First-principles data

## tetragonal YB2C2 [P4/mbm]
r2SCAN with the coupling to phonons results
Sommerfeld coefficient γ in r2SCAN, with any correction for spin-orbit coupling: 3.17 mJ/(mol K²)
observed: Sommerfeld coefficient = 3.15 mJ/(mol K²) (below 1.6 K, by heat capacity, on a textured polycrystal)

## trigonal VNbS3Te [P3m1]
PBEsol+DMFT results
electronic heat capacity coefficient γ: 34.656 mJ/(mol K²)